Crystal & Space group & Case & measured & Method & Remark & Result \\
\hline
ordered Sc$_{0.25}$In$_{0.25}$Al$_{0.5}$N & No. 99 & - & - & DFT-PBEsol & doubtful & orientationally averaged electronic relative permittivity ε$_r$,∞ 8.458; direction-averaged n(0) 2.908 \\
Rb$_5$NaSe$_3$ & No. 189 & - & - & DFT-PBEsol & doubtful & orientationally averaged electronic relative permittivity ε$_r$,∞ 4.007; direction-averaged n(0) 2.002 \\
BeBrCl & Ima2 & - & - & PBE+D3(BJ) & - & orientationally averaged electronic relative permittivity ε$_r$,∞ 2.869; direction-averaged n(0) 1.694 \\
HfO$_2$ & No. 137 & - & HfO2 (phase not stated): electronic permittivity 4 (refractive index squared), refractive index 1.95 (infrared) & DFT-PBEsol & - & orientationally averaged electronic relative permittivity ε$_r$,∞ 5.133; direction-averaged n(0) 2.266 \\
ordered Li$_2$Se$_{0.5}$S$_{0.5}$ & No. 166 & 1/1 superlattice & - & DFT-PBEsol & - & orientationally averaged electronic relative permittivity ε$_r$,∞ 4.212; average lattice thermal conductivity at 300 K 8.008 W/m-K; 300 K lattice thermal conductivity (LTC) transverse to the c axis 8.684 W/m-K; lattice thermal conductivity in the c direction at 300 K 6.656 W/m-K; isotropic average of the lattice thermal conductivity tensor at 300 K in the absence of isotopic disorder 8.441 W/m-K; direction-averaged n(0) 2.052 \\
rutile TiO2 & P42/mnm & - & electronic permittivity 7.3 (rutile, square of refractive index), refractive index 2.6 (rutile, single crystal, at 1000 nm) & DFT-PBEsol & - & orientationally averaged electronic relative permittivity ε$_r$,∞ 7.957; direction-averaged n(0) 2.821 \\
K2PdC2 & P-3m1 & -1.5% biaxial strain in the (10-10) plane & - & DFT-PBEsol & doubtful & orientationally averaged electronic relative permittivity ε$_r$,∞ 6.083; direction-averaged n(0) 2.466 \\
zinc-blende BP & No. 216 & biaxial ε$_∥$ = -1.5%, (001) plane & unstrained BP (F-43m): refractive index 3.3 (at 496 nm, 298 K, Brewster angle); unstrained BP (zinc-blende, F-43m): electronic permittivity 8.2 & DFT-PBEsol & - & orientationally averaged electronic relative permittivity ε$_r$,∞ 9.308; direction-averaged n(0) 3.051; optical birefringence (extraordinary minus ordinary) 0.056 \\
Cs4I3Cl & Im-3m & - & - & DFT-PBEsol & - & orientationally averaged electronic relative permittivity ε$_r$,∞ 3.341; direction-averaged n(0) 1.828; optical birefringence (extraordinary minus ordinary) 0.000 \\
ordered CuI$_{0.25}$Cl$_{0.75}$ & No. 215 & - & - & DFT-PBEsol & doubtful & orientationally averaged electronic relative permittivity ε$_r$,∞ 6.295; direction-averaged n(0) 2.509 \\
B3 BeTe & - & under 4 GPa pressure & BeTe (F-43m) at ambient pressure: refractive index 2.65 (at 589 nm); BeTe (zinc blende, F-43m) at ambient pressure: electronic permittivity 7 (298 K, infrared reflection) & DFT-PBEsol & - & orientationally averaged electronic relative permittivity ε$_r$,∞ 7.753; direction-averaged n(0) 2.784; optical birefringence (extraordinary minus ordinary) 0.000 \\
Al3PAs2 & P3m1 & - & - & DFT (LDA) & - & orientationally averaged electronic relative permittivity ε$_r$,∞ 9.156; direction-averaged n(0) 3.026; optical birefringence (extraordinary minus ordinary) -0.002 \\
ScGaAl2N4 & P4mm & - & - & DFT-PBEsol & doubtful & orientationally averaged electronic relative permittivity ε$_r$,∞ 9.320; direction-averaged n(0) 3.053 \\
Na$_5$LiS$_3$ & No. 44 & - & - & DFT-PBEsol & - & orientationally averaged electronic relative permittivity ε$_r$,∞ 3.601; direction-averaged n(0) 1.897 \\
InBN$_2$ & No. 115 & - & - & DFT-PBEsol & doubtful & orientationally averaged electronic relative permittivity ε$_r$,∞ 8.664; direction-averaged n(0) 2.943 \\
ordered CsI$_{0.25}$Cl$_{0.75}$ & No. 229 & - & - & DFT-PBEsol & - & orientationally averaged electronic relative permittivity ε$_r$,∞ 3.079; direction-averaged n(0) 1.755; optical birefringence (extraordinary minus ordinary) 0.000 \\
ordered Mg$_{0.5}$Cd$_{0.5}$S$_{0.5}$Te$_{0.5}$ & No. 160 & biaxial ε$_∥$ = -1%, (11-20) plane & - & DFT-PBE & doubtful & orientationally averaged electronic relative permittivity ε$_r$,∞ 6.290; direction-averaged n(0) 2.508 \\
B1 NaBr & - & - & electronic permittivity 2.64 (square of refractive index), refractive index 1.616 (at 2000 nm) & PBE+D3(BJ) & - & orientationally averaged electronic relative permittivity ε$_r$,∞ 2.841; direction-averaged n(0) 1.685; optical birefringence (extraordinary minus ordinary) 0.000 \\
KTaO$_3$ & No. 221 & - & electronic permittivity 4.3 (single crystal, infrared reflectivity), refractive index 2.24 (cubic perovskite, at 633 nm, 298 K) & DFT-PBEsol & - & orientationally averaged electronic relative permittivity ε$_r$,∞ 5.552; direction-averaged n(0) 2.356; optical birefringence (extraordinary minus ordinary) 0.000 \\
ordered K$_{1.25}$Na$_{0.75}$O & No. 215 & - & - & DFT-PBEsol & - & orientationally averaged electronic relative permittivity ε$_r$,∞ 3.275; direction-averaged n(0) 1.810; optical birefringence (extraordinary minus ordinary) 0.000 \\
Cs$_3$RbPt$_2$Cl$_{12}$ & P$\bar{4}$m2 & - & - & DFT-PBE & - & orientationally averaged electronic relative permittivity ε$_r$,∞ 2.945; direction-averaged n(0) 1.716 \\
Na4I3Cl & Pm-3m & - & - & DFT-PBEsol & - & orientationally averaged electronic relative permittivity ε$_r$,∞ 3.231; direction-averaged n(0) 1.797; optical birefringence (extraordinary minus ordinary) 0.000 \\
K4Cl3F & Pm-3m & - & - & DFT-PBEsol & - & orientationally averaged electronic relative permittivity ε$_r$,∞ 2.289; direction-averaged n(0) 1.513; optical birefringence (extraordinary minus ordinary) 0.000 \\